PBE gives TaNb₂ (I4/mmm) an electronic density of states near the Fermi level (within about 0.2 eV) of 1.417 states/eV per atom, a ⟨vF⟩ of 4.763 10⁵ m/s, a polycrystalline shear modulus in the Voigt-Reuss-Hill approximation of 46.58 GPa, an E_Hill of 128.6 GPa, an elastic stiffness coefficient c11 of 262.1 GPa and an elastic stiffness coefficient c12 of 135.8 GPa.

HSE06 predicts that MoS₂ (C2/m) has a theoretical band gap of 0.00 eV.

HSE06 gives spinel CdIn₂Se₄ (Fd3̄m) a theoretical minimum vertical gap between the valence and conduction bands of 1.21 eV and a density of 5.85 g/cm^3. Experiment gives CdIn2Se4 (P-42m) a density of 5.54 g/cm³ (direct experimental density, not x-ray). Experiment gives CdIn2Se4 (β) a smallest direct gap of 1.49 eV (300 K, unpolarized, absorption).

r2SCAN+rVV10 gives Lu₂CdS₄ (Fd3̄m) an atomic volume of 23.9 A^3/atom. Measurements on Lu2CdS4 (Fd-3m) find a volume of 23.41 Å³/atom (diffraction).

r²SCAN predicts that CdP₂O₆ (P3̄1m) has a hole conductivity effective mass (directional harmonic mean) of 1.354 mₑ.

PBEsol predicts that Zn2TeSe (P-4m2) has a bulk modulus K of 56 GPa.

GW (G0W0 from r2SCAN) gives MgAl₂SiAs₄ (I4̄) a theoretical band gap of 2.17 eV.

r²SCAN predicts that LuSiS (P4/nmm) has a formation enthalpy of -1.38 eV/atom.